First-principles data

intermetallic Na$_8$Au$_3$ [R$\bar{3}$m]; r2SCAN+rVV10; formation enthalpy: -0.14 eV/atom
intermetallic Zr$_8$MnNi [C2/m], (2+2) SL; BEEF-vdW; formation enthalpy: -0.08 eV/atom
AgMnScBr6 [P-31c]; r2SCAN+U+rVV10; formation enthalpy: -1.36 eV/atom
intermetallic Ni$_3$RhAl$_4$ [P4/mmm]; r2SCAN meta-GGA; formation enthalpy: -0.79 eV/atom
HfZrTi$_2$N$_4$ (hafnium zirconium titanium nitride) [Pmm2]; optB86b-vdW; formation enthalpy: -1.85 eV/atom
V12PdSn3 [Pmmm]; r2SCAN meta-GGA; formation enthalpy: -0.12 eV/atom
Sc$_4$Ga$_3$Si (scandium gallium silicide) [Pmm2]; r2SCAN meta-GGA; formation enthalpy: -0.73 eV/atom
intermetallic Ta$_5$V$_3$W$_2$Ru$_2$ [I4mm]; DFT-LDA (remark: doubtful: it includes the strain energy of another functional's geometry); formation enthalpy: -0.17 eV/atom
intermetallic TiTaRu$_2$ [P4/mmm]; r2SCAN meta-GGA; formation enthalpy: -0.61 eV/atom
Ti2CuAl [P21/m]; PET-MAD-S 1.6 (machine-learned potential); formation enthalpy: -0.20 eV/atom
HfPtSn [F-43m]; HSE06 hybrid DFT; formation enthalpy: -1.16 eV/atom
La3CuGeSe7 [P63]; r2SCAN+rVV10; formation enthalpy: -1.65 eV/atom
Mg2Cr3TiS8 [R-3m]; r2SCAN meta-GGA; formation enthalpy: -1.32 eV/atom
ordered Ba$_{0.5}$Sr$_{0.5}$Pb$_3$ [R$\bar{3}$m]; r2SCAN meta-GGA; formation enthalpy: -0.46 eV/atom
alpha-Mo$_3$Bi$_2$O$_{12}$; PBE+D3 (remark: D3 may have made this false; it relaxed far from the starting structure); formation enthalpy: -1.82 eV/atom
ordered K$_{0.5}$Na$_{1.5}$O [P$\bar{4}$m2]; r2SCAN+D4 (remark: doubtful: it includes the strain energy of another functional's geometry); formation enthalpy: -1.30 eV/atom
intermetallic TiTaCrRh [P4mm]; r2SCAN meta-GGA; formation enthalpy: -0.37 eV/atom
GaAl4As5 [R3m]; r2SCAN meta-GGA; formation enthalpy: -0.60 eV/atom
Na2SrThSe4 [P2/m]; r2SCAN+rVV10; formation enthalpy: -1.89 eV/atom
C14H8N2 [P21/c]; r2SCAN+rVV10; formation enthalpy: 0.04 eV/atom
AuSe [C2/m]; revPBE (remark: it relaxed far from the starting structure); formation enthalpy: -0.16 eV/atom [lab value: formation enthalpy = -8.36 kJ/mol (with 3–5% of the gold replaced by silver, at 298 K, by solid-state galvanic cells)]
Sn$_2$Se$_2$S [Pm]; HSE06 hybrid DFT (remark: doubtful: it includes the strain energy of another functional's geometry); formation enthalpy: -0.30 eV/atom
Mn$_5$Ga$_2$Si (manganese gallium silicide) [I4/mmm]; r2SCAN meta-GGA; formation enthalpy: -0.21 eV/atom
TiInSb [P4/nmm]; HSE06 hybrid DFT; formation enthalpy: -0.18 eV/atom
intermetallic Sc$_6$Co$_5$Zn [Immm]; r2SCAN meta-GGA; formation enthalpy: -0.31 eV/atom
AgSn$_2$Se$_3$ (silver tin selenide) [Immm]; SevenNet-0 (machine-learned potential); formation enthalpy: -0.35 eV/atom
MgPb$_3$Hg$_2$Te$_6$ (magnesium lead mercury telluride) [C2]; PET-OMat-S (machine-learned potential); formation enthalpy: -0.29 eV/atom
intermetallic Nb$_6$W$_5$Fe [Immm]; r2SCAN meta-GGA; formation enthalpy: 0.01 eV/atom
CoPd2Al8 [C2/m]; r2SCAN meta-GGA; formation enthalpy: -0.44 eV/atom
CaCdZn$_2$Te$_4$ (calcium cadmium zinc telluride) [R3m]; r2SCAN-L; formation enthalpy: -0.74 eV/atom
double perovskite OsNiBa$_2$O$_6$; r2SCAN+U; formation enthalpy: -2.15 eV/atom
Y$_2$ScCrS$_6$ (yttrium scandium chromium sulfide) [P2$_1$/c]; r2SCAN meta-GGA; formation enthalpy: -2.00 eV/atom